r2SCAN run on monoclinic YAlTe2 [Pm] finished: non-SOC r2SCAN band gap = 0.08 eV
r2SCAN+U run on orthorhombic BeMn2F6 [Ccce] finished: bulk modulus = 99 GPa
r2SCAN run on tetragonal Ni6GeAs [P4/mmm] finished: unscreened intraband plasma energy = 3.01 eV, minimum Drude plasma frequency over polarization directions = 2.71 eV, ħω of the lowest plasmon = 18.61 eV, −ε1/ε2 at 633 nm = 0.60, solar absorptance of an opaque sample = 36 %, daylight transmission at 10 nm thickness = 21 %
r2SCAN run on Hf2ZrRh [P4/mmm], -1.6% uniaxial strain along [110] (remark: without LO-TO splitting) finished: highest phonon wavenumber at q = 0 (without LO–TO splitting) = 185 cm-1
PBEsol run on rhombohedral SrNi3 [R-3m] finished: ΔEf = 0.00 eV/atom
r2SCAN run on hexagonal La3NiInS7 [P63] finished: calculated volume deformation potential of the minimum direct band gap = 0.94 eV, log-log slope of magnetic moment versus volume = 0.08, B = 55.7 GPa
r2SCAN+rVV10 and HSE06 run on monoclinic PdH2S4O14 [P21/c] finished: electronic part of the relative permittivity (εel) = 2.64, ε0 − ε∞ = 2.36, refr. index = 1.63, linear birefringence = 0.035, sub-bandgap reflectance = 0.057, αel = 21.3 Å³ per formula unit
r2SCAN+U run on tetragonal GaCrWO6 [P42nm], at 600 K finished: frequency at 50% cumulative lattice thermal conductivity = 66 cm-1, frequency at 90% cumulative lattice thermal conductivity = 218 cm-1
HSE06 run on monoclinic Cs2NaAs7 [P21/c] finished: calculated band gap = 2.13 eV
r2SCAN run on orthorhombic MoNiSi [Pnma] finished: volume = 12.6 Å³ per atom
r2SCAN+rVV10 run on triclinic C8H14Cl2N2O2Pd [P-1] finished: energy above hull (E_hull) = 217 meV/atom, crystal binding energy relative to isolated atoms = 4.34 eV/atom, crystallographic density Dx = 2.03 g/cm³
r2SCAN run on Cr3Si/a-HfO2 interface (remark: a learned potential made the glass; this method failed a lab check: effective work function on HfO₂) finished: EWF = 3.976 eV
r2SCAN run on orthorhombic CsTaB2O6 [Pmn21] finished: volume = 14.6 Å³ per atom; vs experiment: volume = 14.41 Å³/atom (diffraction)
r2SCAN+rVV10 shifted to the HSE06 gap run on monoclinic CsTeSe3 [P21/c] finished: calculated absorption onset relative to the band gap = 0.40 eV, photon energy at which the direct absorption coefficient reaches 10 μm⁻¹ = 1.87 eV, direct absorption coefficient at 589 nm = 13 per μm, ideal solar conversion efficiency of a 0.5 micron thick PV cell without phonon-assisted absorption = 21.2 %
r2SCAN run on monoclinic AgInW2O8 [C2/c], at 600 K finished: frequency at which the normalised accumulated lattice thermal conductivity for 100 nm crystallites reaches 50% = 60 cm-1, frequency at which the normalised accumulated lattice thermal conductivity for 100 nm crystallites reaches 90% = 624 cm-1
r2SCAN+rVV10 run on Fm-3m Pt(100) on Fm-3m BaS(100) (remark: this method failed a lab check: work of separation) finished: work of separation = 1.60 J m-2
EAM (force field) run on tetragonal FeCo8 [I4/mmm], -1% uniaxial strain along [100] finished: elastic strain energy = 0.320 meV/atom, uniaxial stress σ (positive in tension) = -1.646 GPa
r2SCAN run on monoclinic Lu2MoO6 [C2/c], (42-1) face finished: surface energy per unit area = 0.88 J m-2
r2SCAN shifted to the HSE06 gap run on KSmP2S6 [P21] finished: n∞ = 2.25, electronic part of the relative permittivity (εel) = 5.08, RI at 589 nm = 2.35, zero-frequency electronic birefringence Δn(0) = 0.069, optical birefringence at 589 nm = 0.073, Abbe no. = 17
r2SCAN run on monoclinic Sr2La2Mn3AlSi4B12 [C2] finished: formation energy with respect to competing phases = 35 meV/atom, D(EF) = 0.22 per eV per atom
r2SCAN run on Dy3SbO3 [C2/m] finished: low-frequency dielectric constant = 24.5
r2SCAN run on AgB3O5 [P-62c] finished: net magnetic moment μ = 0.00 μ_B/atom
r2SCAN with HSE06 band edges run on trigonal TmAcWO6 [P312], Tm-on-Ac antisite, in the growth that favours it most finished: defect formation energy at the valence band maximum (q = +1) = 0.49 eV, defect formation energy at the valence band maximum (q = 0) = 1.59 eV
r2SCAN+rVV10 run on trigonal AlSiS3 [P-31m] finished: conduction-band effective mass parallel to the ab plane = 0.39 m_e, me* along c = 0.59 m_e